First-principles data

| Formula | Space group | Case | Functional | Remark | Result | experiment |
|---|---|---|---|---|---|---|
| MoMnPt14 | P4/mmm | - | DFT-r2SCAN | - | density of states at the Fermi level with spin-orbit coupling 1.05 per eV per atom | - |
| CaAgSb | P-6m2, no. 187 | - | vdW-DF3-opt2 | - | cell volume per atom 25.3 Å³/atom | CaAgSb (Pnma): volume 24.75 Å³/atom (diffraction) |
| MnScCl5 | C2/c | - | DFT-HSE06 | - | theoretical bandgap 4.64 eV | - |
| trigonal La2O3(0001) on top of hexagonal BN(0001) | - | - | r2SCAN+rVV10 | - | work of separation (WoS) 0.38 J m⁻²; shortest distance across the interface 3.03 Å; interface dipole Δ 0.39 eV | - |
| Nb2CuSi2 | Immm, no. 71 | - | DFT-r2SCAN | - | cell volume per atom 14.5 Å³/atom | - |
| YAl3N4 | Cm, no. 8 | conduction-band electrons | HSE06+SOC | - | maximum S²σ/τ at 300 K 2.2 ×10¹⁰ W/(m K² s); maximum S²σ/τ at 600 K 6.0 ×10¹⁰ W/(m K² s); maximum S²σ/τ at 900 K 11 ×10¹⁰ W/(m K² s) | - |
| Sr2Si3GeO10 | P-1, no. 2 | on the lattice of Ca2Si3GeO10 | PBEsol+D3 | - | theoretical Eg^dir 4.539 eV | - |
| Mg2ZnO3 | P-3m1 | - | a hybrid's calculation of manganese's light (HSE06 ΔSCF on r2SCAN+U's structure, scaled to measurement) | - | emission energy Eem of Mn²⁺ 1.725 eV | - |
| TaSb | P213 | - | PET-OMat-S (machine-learned potential) | - | incompressibility 138 GPa | - |
| C5H5FBrN | P21/m, no. 11 | at 1.5 GPa | PET-OMat-S+D3(BJ) (machine-learned potential) | - | cell volume per atom 10.9 Å³/atom | - |
| Y2InO4Br | Cmcm | - | DFT-r2SCAN | - | a-axis hole effective mass 1.5 m₀; m*h,∥c 3.5 m₀; hole effective mass along b 5.8 m₀ | - |
| cubic perovskite LaAlO3 | - | - | r2SCAN+D3(BJ)-ATM | - | εs 30.6 | LaAlO3 (rhombohedral perovskite, R-3c): static permittivity 24.32 (0.03 K, coplanar waveguide resonator frequencies) |
| Ba6N3Br2Cl | P-3m1, no. 164 | - | r2SCAN+rVV10 | - | number of 3p electrons per chlorine atom in filled states 5.7; normalized first moment of the occupied Cl 3p projected density of states about the VBM -4.79 eV | - |
| In6Se7 | P21/m | at 300 K | r2SCAN+rVV10 | - | median group velocity of heat-carrying phonons along the direction of highest thermal conductivity 0.96 km/s; median lifetime of heat-carrying phonons along the direction of highest thermal conductivity 2.7 ps | - |
| LiNiCr4S8 | F-43m, no. 216 | - | DFT-r2SCAN | - | magnetization M 0.64 μB per atom | - |
| BaAg2AsSe4 | I222, no. 23 | - | r2SCAN+rVV10 | - | fraction of daylight transmitted by a 10-nm-thick film 49 %; hyperbolic bandwidth 0.00 eV; average interband ε₂ between 800 and 2500 nm 2.1 | - |
| Hf2FePtSb2 | I-42d, no. 122 | +1.2% biaxial strain in the (001) plane | DFT-HSE06 | - | cell volume per atom 20.0 Å³/atom | - |
| Bi2Ge2Se5 | P-3m1 | - | HSE06+SOC | - | 300 K conductivity-to-relaxation-time ratio (undoped) 0.00043 ×10¹⁸ per Ω m s; 600 K conductivity-to-relaxation-time ratio (undoped) 0.076 ×10¹⁸ per Ω m s; 900 K conductivity-to-relaxation-time ratio (undoped) 0.56 ×10¹⁸ per Ω m s | - |
| Ir3NiSi2 | P-4m2, no. 115 | - | DFT-r2SCAN | - | unit-cell parameter a 3.914 Å; c-axis length 5.550 Å | - |
| PdP2O7 | P21/c, no. 14 | - | DFT-r2SCAN | - | electron effective mass 0.89 m₀ | - |
| Mg6GeO8 | Fm-3m, no. 225 | O self-interstitial | r2SCAN with HSE06 band edges | - | no. of unpaired electrons for defect charge +2 2; no. of unpaired electrons for defect charge +1 1; no. of unpaired electrons for defect charge 0 0.00; no. of unpaired electrons for defect charge -1 1; no. of unpaired electrons for defect charge -2 0.00 | - |
| chernovite-(Y) (YAsO4) | - | - | Boltzmann equation in r2SCAN | - | fractional contribution of intermode tunnelling to κph at T = 300 K from the phonon Boltzmann equation in r2SCAN 3.34 %; lattice thermal conductivity anisotropy ratio κ_max/κ_min at 300 K (BTE, r2SCAN) 1.62; smallest principal value of the lattice thermal conductivity tensor at 300 K from the Boltzmann transport equation with r²SCAN 11.07 W/(m K); average frequency-normalised phonon linewidth at 300 K (Boltzmann transport, r2SCAN) 1.23 %; r2SCAN direction-averaged lattice thermal conductivity κL at 300 K 13.37 W/(m K) | - |
| Ag2CaSnO4 | P2/m, no. 10 | - | DFT-r2SCAN | doubtful: the gap is so narrow that the bands may be crossed or inverted | theoretical bandgap 0.04 eV | - |
| HfCo4Pt | F-43m, no. 216 | - | DFT-HSE06 | - | cell volume per atom 13.6 Å³/atom | - |